First-principles data

PBEsol run on tetragonal BrIKRb (space group P4/mmm), (110)-plane biaxial strain: +0.8% (remark: without LO-TO splitting) finished: top optical phonon = 115 cm-1
PBEsol run on trigonal C3HfNbV (space group P3m1) (remark: without LO-TO splitting) finished: top optical phonon = 662 cm-1
Stillinger-Weber (force field) run on HgZn5S4Te2 (space group R3) (remark: without LO-TO splitting) finished: top optical phonon = 432 cm-1
r2SCAN run on rhombohedral CoCu2La (space group R3m) (remark: without LO-TO splitting) finished: top optical phonon = 245 cm-1
optB88-vdW run on hexagonal LaPtZn (space group P-6m2) (remark: without LO-TO splitting) finished: top optical phonon = 210 cm-1
r2SCAN run on tetragonal NaPZn (space group P4/nmm) (remark: without LO-TO splitting) finished: top optical phonon = 301 cm-1
rigid-ion Morse (force field) run on CaO (space group P63/mmc) (remark: without LO-TO splitting) finished: top optical phonon = 632 cm-1; vs observed: CaO (Fm-3m): highest zone-centre phonon = 311 cm⁻¹
MACE-MPA-0 (machine-learned potential) run on Au3AlGa2O6 (space group C2/m) (remark: without LO-TO splitting) finished: top optical phonon = 563 cm-1
r2SCANh run on orthorhombic LiMoNbO6 (space group Pbcn) (remark: without LO-TO splitting) finished: top optical phonon = 996 cm-1
r2SCAN run on NaClO3 (space group P213) (remark: without LO-TO splitting) finished: top optical phonon = 992 cm-1; vs observed: highest zone-centre phonon = 984 cm⁻¹ (Raman)
SevenNet-l3i5 (machine-learned potential) run on Mn2CoGa (space group F-43m), +0.8% biaxial strain in the (111) plane (remark: without LO-TO splitting) finished: top optical phonon = 219 cm-1
PET-MAD-S 1.6+D3(BJ) (machine-learned potential) run on PN2Cl5 (space group P1) (remark: without LO-TO splitting) finished: top optical phonon = 2441 cm-1